r2SCAN+rVV10 predicts that HgCdSe2 (Pmn21) has a ratio of bulk modulus to shear modulus of 4.09, a longitudinal speed of sound of 3.22 km/s, a speed of sound (transverse waves) of 1.38 km/s, an average sound velocity of 1.56 km/s, a Debye temperature θD of 152 K and a κL,min of 0.36 W/(m K).
r2SCAN, for the best-conducting or the mean polarisation predicts that monoclinic Na4Bi2O (P2/m) (wavelength: 633, thickness: 10) has a lowest plasmon resonance energy (max-conductivity or avg. polarization) of 3.49 eV.
Boltzmann equation in the hybrid HSE06 gives monoclinic CuMg2InSe4 (Cm) (temperature: 300) an average lattice thermal conductivity at 300 K from the Boltzmann transport equation (HSE06) of 2.95 W/(m K), a lowest principal lattice thermal conductivity (LTC) at 300 K from an HSE06 phonon BTE calculation of 2.37 W/(m K), a κL,max/κL,min at 300 K (HSE06, BTE) of 1.47, a mean ratio of phonon linewidth to phonon frequency at 300 K from the Boltzmann equation with HSE06 force constants of 3.20 % and a coherence fraction κC/κL at 300 K (HSE06, BTE) of 4.00 %.
r2SCAN meta-GGA predicts that TaPt6Cu (P4/mmm) has an interband ε2 at 3 eV of 17 and an interband ε2 at 5 eV of 8.0.
DFT-LDA predicts that the (010) surface plane of orthorhombic MgCdS2 (Pmc21) (thickness t = 21.1 Å) (remark: doubtful: it includes the strain energy of another functional's geometry) has a specific surface energy of 0.5 J m-2.
r2SCAN meta-GGA gives monoclinic LaRhAu (P21/c) a CIELAB lightness L* of 77, a CIELAB a* of 0.00, a b* of 3 and a C* of 3.
r2SCAN+rVV10 gives C12H12CoS (C2) an energy separation between the two highest valence bands of 0.34 eV.
HSE12s gives rhombohedral HfMoC2 (R3m) a density of states N(E) averaged over approximately EF ± 0.2 eV of 0.056 states/eV per atom.
r2SCAN + spin-orbit coupling gives rhombohedral Ac2HfP2N6 (R-3m) a bandgap (r2SCAN, SOC included) of 2.08 eV.
r2SCAN meta-GGA predicts that hexagonal CsGa3(SeO3)2F6 (P63mc) (temperature: 300 K) has a lattice thermal conductivity (κl) along [100] of 3.0 W/(m K), a b-axis lattice thermal conductivity of 3.0 W/(m K) and a lattice thermal conductivity along the c axis of 1.2 W/(m K).
r2SCAN+rVV10 predicts that glassy In–Zn–Al–O (24.2 at.% In, 12.3 at.% Zn, 5.9 at.% Al and 57.5 at.% O) (remark: a learned potential made the glass; this method failed its lab check; its conductivities tend to be low) has a thermal conductivity at 600 K from Allen-Feldman theory of 0.882 W/(m K).
r2SCAN meta-GGA gives CoPd2Al8 (C2/m) a CIELAB lightness L* of 77, a CIELAB a* of 3, a b* of -2 and a C* of 4.
r2SCAN+U predicts that SrCo2SbF8 (P-1) (remark: metallic, and in good metals electrons carry most of the heat) has a ratio of bulk modulus to shear modulus of 2.28, a longitudinal speed of sound of 4.43 km/s, a speed of sound (transverse waves) of 2.33 km/s, an average sound velocity of 2.60 km/s, a Debye temperature θD of 323 K and a κL,min of 0.88 W/(m K).
Measurements on AlN (P63mc) find a thermal conductivity of 285 W/(m K) (295 K). HSE06 hybrid DFT gives wurtzite AlN (P63mc) (temperature: 300) a maximum directional lattice thermal conductivity κ_lat at T = 300 K (BTE with HSE06 force constants) of 343.89 W/(m K), an average isotopically pure lattice thermal conductivity at 300 K (BTE, HSE06) of 333.65 W/(m K), a fractional four-phonon scattering rate Γ4/Γ_tot of heat-carrying phonons at 300 K from the HSE06 Boltzmann transport equation (BTE) of 2.1 %, a phonon mean free path at which the normalized cumulative κL reaches 0.5 (BTE with HSE06, T = 300 K) of 259.7 nm, a κ_lat (a axis, 300 K, HSE06 BTE) of 343.89 W/(m K) and a lattice thermal conductivity along the b axis at 300 K from the Boltzmann transport equation with HSE06 of 343.89 W/(m K).
rev-vdW-DF2 predicts that rhombohedral Ti5Si (R32) has a density of states N(E) averaged over approximately EF ± 0.2 eV of 0.952 states/eV per atom.
r2SCAN+rVV10 gives amorphous Si89Ca11 oxynitride with 52% N (remark: a learned potential made the glass) a Born effective charge averaged over Ca atoms of 2.45 e, a Born effective charge averaged over N atoms of -2.24 e, a Born effective charge averaged over O atoms of -1.90 e and a Born effective charge averaged over Si atoms of 3.20 e.
r2SCAN+rVV10 predicts that orthorhombic MoO3(100) covered by triclinic Nb2Se9(010) has a work of separation of 0.30 J m-2, a minimum distance across the interface d_min of 2.11 angstrom and an interface dipole Δ of -1.27 eV.
HSE06 + spin-orbit coupling gives electrons in monoclinic TlCu3Se2 (C2/m) a maximum PF/τ at 300 K with a Seebeck coefficient of at least 100 μV/K in magnitude of 9.5 ×10¹⁰ W/(m K² s).
r2SCAN+rVV10 predicts that monoclinic Ba2Bi2O5(10-1) covered by C49 ZrSi2(021) (remark: this method failed a lab check: work of separation) has a work of separation of 1.14 J m-2.
r2SCAN+rVV10 predicts that monoclinic Rb6I2Cl3 (C2/m) has an interstitial electron count per f.u. of 0.48.
r2SCAN meta-GGA gives the (100) surface of In2IrO6 (P42/mnm) (ending in O over 2 O) an outward shift δz of outer O atoms with respect to mid-slab of 0.16 angstrom.
PBEsol+D3(BJ) predicts that Cs2RbAsF6 (Fm-3m) has a Voigt–Reuss–Hill shear modulus of 14.61 GPa, an E_Hill of 39.34 GPa, an elastic stiffness coefficient c11 of 93.38 GPa, an elastic stiffness coefficient c12 of 17.31 GPa and an elastic stiffness coefficient c44 of 6.70 GPa.
r2SCAN meta-GGA gives monoclinic Ag6Se2F (C2/m) an interband ε2 at 3 eV of 10 and an interband ε2 at 5 eV of 6.4.
PET-OMATPES (a learned potential that was trained on r2SCAN), at its own relaxed structure and not DFT's gives Zr5Ge3 (P63/mcm) a formation enthalpy of -0.9 eV/atom.
r2SCAN meta-GGA gives monoclinic Ag6Au5Zn (C2/m) a volume-specific absorption cross-section σ_abs/V of a small sphere in H₂O (400–700 nm) of 40 μm²/μm³ and a volume-specific absorption cross-section σ_abs/V of a small sphere in H₂O (700–1350 nm) of 0.84 μm²/μm³.
r2SCAN meta-GGA gives rhombohedral SrHf2ZrN4 (R-3m) a volume of 13 Å³/atom.
r2SCAN meta-GGA gives hexagonal Ga(IO3)3 (P63) (remark: signs depend on the cell's orientation) a piezoelectric matrix element d14 (strain-charge form) of -1.2 pC/N, a piezoelectric matrix element d15 (strain-charge form) of 39.6 pC/N, a piezoelectric matrix element d31 (strain-charge form) of -2.8 pC/N and a piezoelectric matrix element d33 (strain-charge form) of 38.0 pC/N.
r2SCAN meta-GGA predicts that orthorhombic Sr4IrZn3 (Pmm2) has a density of electronic states at εF of 0.62 per eV per atom.
r2SCAN and r2SCAN+rVV10 predicts that tetragonal MgCd4Te5 (I-4m2) has a static dielectric constant ε0 of 10.
r2SCAN + spin-orbit coupling gives rhombohedral ScIr3Si7 (R-3c) (remark: The undoped crystal's own electrons and holes change the coefficient by 10 μV/K or more up to 10²⁰ per cm³ at 300 K, up to 10²⁰ at 600 K and up to 10²⁰ at 900 K, and the second set's often at heavier doping and lower temperature too. Those values, of which some even have their sign reversed, hang on the overlap, and on giving electrons and holes the same relaxation time. HSE06 gives these bands no gap) an undoped electrical conductivity over relaxation time at 300 K of 12 ×10¹⁸ per Ω m s, an undoped electrical conductivity over relaxation time at 600 K of 13 ×10¹⁸ per Ω m s and an undoped electrical conductivity over relaxation time at 900 K of 16 ×10¹⁸ per Ω m s.
r2SCAN meta-GGA gives VFe5Ni6 (C2/m) a volume of 11 Å³/atom.
r2SCAN+rVV10 predicts that the (10-11) surface plane of hexagonal Hf5Sn3 (P63/mcm) has a work function φ of 3.8 eV.